DFT results

| formula | space group | system | method | remark | result | experiment |
|---|---|---|---|---|---|---|
| KFePdF6 | P312 | - | r²SCAN+U | - | volume 16.4 Å³/atom | - |
| Pt2O3 | P-1 | - | r²SCAN | - | density 11.99 g/cm³; energy above competing phases 92 meV/atom; cohesive energy 4.48 eV/atom; states at Fermi level 0.45 per eV per atom | - |
| CsNdHgSe3 | Cmcm | - | r²SCAN+rVV10 | - | volume 32.2 Å³/atom | volume 31.80 Å³/atom (153 K, diffraction) |
| Zr2AgIn | P4/mmm | - | GGA-PBEsol | - | formation energy -0.24 eV/atom | - |
| C24H18Cu2I2N4O3 | C2 | H-site vacancy (VH), equilibrated with the material's decomposition phases, lattice site 4c (0.13, 0.89, 0.68) | r²SCAN+rVV10 with HSE06 band edges | further charges may be stable | formation energy with Fermi level in mid gap 1.42 eV | - |
| CdInPS | R3m | S antisite on the P site (SP), under the most favorable growth conditions for the defect | r²SCAN+rVV10 with HSE06 band edges | - | formation energy with Fermi level at valence band top (charge +1) -0.96 eV; formation energy with Fermi level at valence band top (charge 0) 0.60 eV | - |
| V2Cr6Mn | C2/m | - | r²SCAN | - | shear modulus 97.5 GPa; Young's modulus 227 GPa; Poisson ratio 0.16; density 6.65 g/cm³; hydrostatic bulk modulus 112 GPa; universal anisotropy index 0.26 | - |
| Ta2NiTe6 | C2/m | - | r²SCAN+rVV10 | - | elastic constant (C44) 11.0 GPa; elastic constant (C55) 11.4 GPa; elastic constant (C66) 9.5 GPa; elastic constant (C15) 4.9 GPa; elastic constant (C25) 0.8 GPa; elastic constant (C35) 5.4 GPa | - |